First-principles data

ZnAlPSe (R3m) | DFT-r2SCAN | volume 21.5 Å³ per atom
orpiment (arsenic(III) sulfide) (P2_1/c) | SCAN | volume 24.9 Å³ per atom; vs measured: volume = 23.14 Å³/atom (diffraction)
CoRuNi2Si2 (Pmn21) | DFT-PBEsol | volume 11.2 Å³ per atom
GaSbOS2 (P4/nmm) | HSE06+D3(BJ) | volume 17.6 Å³ per atom
MnCuYGe2 (I-4m2), uniaxial strain ε = +1.5% along [110] | DFT-r2SCAN | volume 17.6 Å³ per atom
VTlCs2Se4 (I-42m), uniaxial strain ε = -0.75% along [110] | DFT-HSE06 | volume 36.7 Å³ per atom
MnCoP2O7 (P1) | r2SCAN+U | volume 11.1 Å³ per atom
Fr2LiInSb2 (Ibam) | r2SCAN+rVV10 | volume 37.3 Å³ per atom
Au3Rb5O2 (Pbam) | r2SCAN+rVV10 | volume 28.9 Å³ per atom; vs measured: volume = 29.92 Å³/atom (diffraction)
SrCu2In2 (C2/m) | DFT-r2SCAN | volume 22.6 Å³ per atom
LuScIn4S8 (C2/m), -1% biaxial strain in the (010) plane | HISS | volume 23.4 Å³ per atom
RhGdPO (P4/nmm) | DFT-r2SCAN | volume 15.9 Å³ per atom
Tl2AgMnCl5 (Cmc21) | r2SCAN+U+rVV10 | volume 25.5 Å³ per atom
AlCuIr (Imma) | DFT-PBEsol | volume 12.8 Å³ per atom
BeCd7S6Se2 (P3m1), (11-20)-plane biaxial strain: -1% | MACE-MPA-0 (machine-learned potential) | volume 25.4 Å³ per atom
MnCuNaCl5 (C2/c) | r2SCAN+U+rVV10 | volume 24.9 Å³ per atom
AgGeSiAs2P (P1) | DFT-r2SCAN | volume 22.0 Å³ per atom
GdZn12 (I4/mmm) | DFT-r2SCAN | volume 15.2 Å³ per atom
Rh2CaP2 (I4/mmm) | DFT-PBEsol | volume 15.3 Å³ per atom
GaRh2LaSi (I4mm) | DFT-r2SCAN | volume 18.3 Å³ per atom
Cs4Tc6Se13 (C2/c) | r2SCAN+rVV10 | volume 27.7 Å³ per atom
InMoF6 (Fm-3m) | r2SCAN+U | volume 17.6 Å³ per atom
NiIrSr (Imma) | SevenNet-0 (machine-learned potential) | volume 18.3 Å³ per atom
SnCd4Se5 (I4/mmm) | DFT (LDA) | volume 22.6 Å³ per atom
V2NbC2 (R-3m) | DFT-r2SCAN | volume 11.1 Å³ per atom
BaSr2(PO4)2 (R-3m) | DFT-HSE06 | volume 13.4 Å³ per atom
Al5Fe6W (Cmmm) | DFT-r2SCAN | volume 12.2 Å³ per atom
C4H14CoN2O6P2 (C2/c) | r2SCAN+rVV10 | volume 9.2 Å³ per atom; vs measured: volume = 9.47 Å³/atom (293 K, diffraction)
ZnLi2Cu2Au4 (C2/m) | DFT-r2SCAN | volume 14.8 Å³ per atom
La6Ge2PSe3 (C2/m) | r2SCAN+rVV10 | volume 29.1 Å³ per atom
W2S5 (P3m1) | r2SCAN+rVV10 | volume 18.7 Å³ per atom
IrCo3Si4 (R3) | GFN1-xTB (tight binding) | volume 12.4 Å³ per atom